First-principles data

Task: estimate the DFT (r2SCAN) result for rhombohedral YAlO3 in No. 167 (calculated at 300 K).
Answer: cubic anharmonicity of the forces at classical thermal amplitudes as a percentage of the harmonic term 12, 4ph percentage of the scattering rate of heat-carrying modes 23 and percentage of lattice thermal conductivity from wave-like tunnelling 16

Q: What does r2SCAN+rVV10 give for hexagonal Y6FeBi2 in No. 189?
A: The average volume per atom is 28.1 Å³ per atom.

Task: estimate the PET-MAD-S 1.6 (machine-learned potential) result for tetragonal WRhCu2 in No. 123.
Answer: ΔHf 0.31 eV per atom

Task: estimate the DFT (r2SCAN) result for tetragonal Zr2Co2Au in No. 127.
Answer: Néel point 453 K, mean-field ordering temperature 786 K, Curie-Weiss temperature θCW 621 K, energy width of the spin-wave spectrum 966 meV and maximum spin wave speed c_max 73 km s⁻¹

Q: What does HSE06 + spin-orbit coupling give for positive charge carriers (holes) in chalcopyrite CuBS2?
A: The Seebeck coefficient at 300 K and a carrier concentration of 1e+18 cm⁻³ is 486 μV/K, the Seebeck coefficient at 300 K and a carrier concentration of 1e+19 cm⁻³ is 296 μV/K, the Seebeck coefficient at 300 K and a carrier concentration of 1e+20 cm⁻³ is 154 μV/K and the Seebeck coefficient at 300 K and a carrier concentration of 1e+21 cm⁻³ is 92 μV/K.

Task: estimate the DFT (r2SCAN) result for tetragonal Fe3B2 in No. 127.
Answer: phonon free energy at 50 K 68 meV/atom, phonon free energy at 100 K 67 meV/atom, phonon free energy at 200 K 60 meV/atom, phonon free energy at 298 K 47 meV/atom, phonon free energy at 600 K -32 meV/atom and phonon free energy at 1000 K -191 meV/atom

Q: What does r2SCAN+rVV10 give for non-crystalline Zr-doped SnO2 (23 cation % Zr) (remark: a learned potential made the glass)?
A: The k_min(300 K) in the Cahill-Pohl model is 0.98 W/(m·K), the Cahill–Pohl κ_min in the high-temperature limit is 1.1 W/(m·K), the longitudinal speed of sound is 5.42 km s⁻¹ and the shear wave speed is 2.77 km s⁻¹.

Task: estimate the r2SCAN+rVV10 with HSE06 band edges result for Ga2AsP (100) [P-4m2] [zincblende (110)] on top of silicon (110) [Fd-3m] (remark: not checked against measurements).
Answer: valence band offset ΔEv (positive if lower in Si) -0.03 eV and conduction band offset ΔEc (positive if lower in Si) 0.62 eV

Q: What does hybrid DFT (HSE06) give for tetragonal In2AlPSb2(100) in No. 119 (t_film = 4.4 Å)?
A: The average nearest-neighbor distance is 2.567 Å, the slab thickness d between the centres of the outermost atoms is 4.147 Å and the smallest interatomic separation is 2.475 Å.

Task: estimate the DFT (r2SCAN) result for orthorhombic ZnGa2O4 in No. 74.
Answer: high-frequency dielectric constant ε∞ 4.01, ε0 − ε∞ 7.38, refractive index (RI) 2.00, optical anisotropy Δn 0.012, sub-bandgap reflectance 0.111 and αe 8.58 Å³ per formula unit
Experiment gives ZnGa2O4 (Fd-3m) an electronic permittivity of 3.78 (single crystal, infrared ellipsometry). Experiment gives ZnGa2O4 (spinel, Fd-3m) a refractive index of 1.936 (single crystal, at 800 nm, ellipsometry).

Q: What does DFT (r2SCAN) give for the Mo3La/amorphous alumina interface (remark: a learned potential made the glass)?
A: The work function of the metal surface exposed by separating the interface is 2.601 eV and the work of separation W_sep without relaxation is 2.359 J/m2.

Task: estimate the DFT (r2SCAN) result for tetragonal Ti4RhAu in No. 123.
Answer: G-modulus 69.2 GPa, Young's modulus (Y) 181 GPa, Poisson's ratio 0.31, ρ 8.43 g/cm^3, bulk modulus of elasticity 156 GPa and universal anisotropy index A^U 0.80